Simulation summary

According to r²SCAN, Zn₃BeS₄ (P6₃mc) has a volume per atom of 18.2 Å³/atom. At the r²SCAN+rVV10 level, In₃AsS₃ (R3m) shows a volume per atom of 25.3 Å³/atom. At the r²SCAN+rVV10 level, cadmium phosphorus triselenide (Cd₂P₂Se₆) (C2/m) shows a volume per atom of 25.2 Å³/atom. At the r²SCAN level, ReCo5 (Pmmn) shows a volume per atom of 11.1 Å³/atom. At the r²SCAN level, Y₃CrS₆ (Pnnm) shows a volume per atom of 20.1 Å³/atom. At the HSE06 level, InGaV₂As₄ (Amm2) shows a volume per atom of 24.8 Å³/atom. According to r²SCAN+U, Co₂Pt₃O₈ (C2/m) has a volume per atom of 11.5 Å³/atom. At the rev-vdW-DF2 level, CuP₂VS₆ (P2/c) (remark: not the ground state) shows a volume per atom of 18.8 Å³/atom. Experiment gives NaAlSe2 (C2/c) a volume of 24.88 Å³/atom (diffraction). At the PET-MAD-S 1.6 (machine-learned potential) level, NaAlSe2 (I4/mcm) shows a volume per atom of 23.1 Å³/atom. According to LDA, zinc tin diphosphide (ZnSnP₂) (P4̄m2) has a volume per atom of 21.6 Å³/atom. At the r²SCAN+U level, ZnNi₄O₅ (Immm) shows a volume per atom of 9.3 Å³/atom. At the MACE-MPA-0 (machine-learned potential) level, Hf₄VCN₄ (I4mm) shows a volume per atom of 11.4 Å³/atom. At the r²SCAN level, Hf₂TiAu (P4/mmm) shows a volume per atom of 19.5 Å³/atom. According to r²SCAN, Ag₂InGa₆ (C2/m) has a volume per atom of 19.3 Å³/atom. At the LDA level, Pb₄HgS₃Se₂ (I4mm) shows a volume per atom of 24.6 Å³/atom. When Th (Fm-3m) is measured, the volume is 32.86 Å³/atom (diffraction). According to r²SCAN, thorium (Th) (Fm3̄m) has a volume per atom of 32.0 Å³/atom. According to r²SCAN+U, NiPdO3 (C2/c) has a volume per atom of 11.2 Å³/atom. According to r²SCAN, Dy3Ni13B2 (P6/mmm) has a volume per atom of 12.4 Å³/atom. At the r²SCAN level, HfNi₄Cu (F4̄3m) shows a volume per atom of 12.2 Å³/atom. According to MEAM (force field), VNi₅ (Cmmm) (-3% [001] uniaxial strain) (remark: doubtful: it relaxed to a cell whose proportions differ from the given one's by over 8%) has a volume per atom of 11.4 Å³/atom. According to r²SCAN, Nb₃N₂ (R3̄c) has a volume per atom of 12.4 Å³/atom. At the PBEsol level, SrCaIrAuIn₄ (P1) shows a volume per atom of 23.3 Å³/atom. According to r²SCAN+U, Li2VOF4 (Cc) has a volume per atom of 10.2 Å³/atom. According to r²SCAN, Ca₂As₃ (P2/c) has a volume per atom of 24.1 Å³/atom. According to r²SCAN+rVV10, C₈H₁₆B₂CaN₄ (Ccce) has a volume per atom of 10.0 Å³/atom. At the r²SCAN level, V₄Cr₃ (R3̄m) shows a volume per atom of 12.6 Å³/atom. According to r²SCAN+U, CrTa2O5N (C2/m) has a volume per atom of 11.2 Å³/atom. As measured, Gd3SbO3 (C2/m) at ambient pressure has a volume of 19.30 Å³/atom (293 K, diffraction). At the CHGNet 0.3.0 (machine-learned potential) level, Gd₃SbO₃ (C2/m) (under an applied pressure of 5 GPa) (remark: not the ground state) shows a volume per atom of 18.6 Å³/atom. According to SG4, MgCd₂HgTe₄ (P4̄2m) (under an applied pressure of 1 GPa) has a volume per atom of 33.2 Å³/atom. At the HSE06 level, BaGa₂Se₄ (Cccm) shows a volume per atom of 29.6 Å³/atom. At the r²SCAN level, Mn₃FeN (Pm3̄m) shows a volume per atom of 12.0 Å³/atom. According to PBEsol, Ba₂Mg₂Ga (C2/c) has a volume per atom of 32.6 Å³/atom.